- Cs₂PdSe₂ (space group Immm): evGW0 computed bandgap 2.35 eV
- NaHg₂O₂Br (space group C2/c): hybrid DFT (HSE06) computed bandgap 2.74 eV
- Si₂OBr₆ (space group R-3): r2SCAN+D4 formation energy -1.22 eV per atom
- NiAs-type NiS: DFT (PBEsol) elastic stiffness constant C33 246.1 GPa, elastic stiffness constant C44 10.95 GPa, direction-averaged ω_p 4.690 eV, in-plane Drude plasma frequency 4.013 eV, ω_p ∥ c 5.811 eV, product of resistivity and electron mean free path, averaged over directions 10.26 10⁻¹⁶ Ω m²
- ordered ZnS₀.₅Se₀.₅ (space group P-4m2), (001) plane strained biaxially by -1%: DFT (PBEsol) volume 20.5 Å³ per atom
- Rh₆PbGeAs₃ (space group P-6m2): DFT (r2SCAN) formation energy -0.47 eV per atom
- Pb3Nb2SnO9 (space group Cm): DFT (r2SCAN) orientationally averaged effective hole mass (harmonic average) 2.639 m₀
- B1 ScAs: DFT (PBEsol) volume 19.8 Å³ per atom [expt.: volume 20.39 Å³/atom (diffraction)]
- Lu2Pt2Sn (space group P42/mnm): DFT (PBE) net spin moment 0.00 μ_B/atom
- LiGa₃ (space group Pm-3m): DFT (r2SCAN) crystallographic density D_x 5.61 g/cc, formation energy with respect to competing phases 89 meV atom⁻¹, atomisation energy per atom 2.68 eV per atom, total DOS at the Fermi energy 0.28 per eV per atom
- Mg₄Fe₇Ge₆ (space group Im-3m): DFT (PBE) crystallographic density D_x 6.19 g/cc, formation energy with respect to competing phases 84 meV atom⁻¹, atomisation energy per atom 3.79 eV per atom, total DOS at the Fermi energy 0.84 per eV per atom
- ZnInBS₄ (space group I-4): r2SCANh computed direct band gap 3.27 eV, crystallographic density D_x 3.71 g/cc, formation energy with respect to competing phases 14 meV atom⁻¹
- PtSi₄As₂ (space group Cm): r2SCAN+rVV10 crystallographic density D_x 5.88 g/cc, formation energy with respect to competing phases 39 meV atom⁻¹, atomisation energy per atom 4.75 eV per atom
- NaCl-type ScS, under 8 GPa: DFT (r2SCAN) computed bandgap 0.00 eV [expt.: ScS (Fm-3m) at ambient pressure: band gap 0 eV (a metal, no gap)]
- Al2NbRu3 (space group P4/mmm): DFT (PBEsol) bulk resistivity at room temperature 9.9 uOhm cm
- zircon-type PuSiO₄: DFT (r2SCAN) formation energy -3.26 eV per atom
- ordered Hf₀.₅Zr₂.₅N₄ (space group I-4): DFT (PBEsol) static dielectric constant 17.9
- MgGeBr₄ (space group R-3m): rev-vdW-DF2 formation energy -1.06 eV per atom
- ordered W₀.₅Mo₀.₅STe (space group Cm), two-dimensional crystal, layer count 2: PBE+D3(BJ) cleavage energy E_cl 0.79 J m-2
- 3R-MoS2 (space group R3m), sheet, 2 layers: PET-OMat-S+D3(BJ) (machine-learned potential) cleavage energy E_cl 0.51 J m-2
- MgCN₂ (space group R-3m), (0001) plane strained biaxially by -1.2%: DFT (PBE) orientationally averaged effective hole mass (harmonic average) 1.237 m₀, total energy per atom referenced to zero strain 1.762 meV atom⁻¹, average in-plane stress (tensile positive) -2.072 GPa
- Ti2N (space group R-3m), (11-20) surface, 6.0 Å film: DFT (PBE) (remark: doubtful: it includes the strain energy of another functional's geometry) surface energy γ 2.69 J m-2
- BaTeO₃ (space group P2₁/m): r2SCAN, of the electrons alone, at long wavelengths linear birefringence 0.166, refr. index 1.929
- Lu₂W₃O₁₂ (space group R-3c): DFT (r2SCAN) net spin moment 0.00 μ_B/atom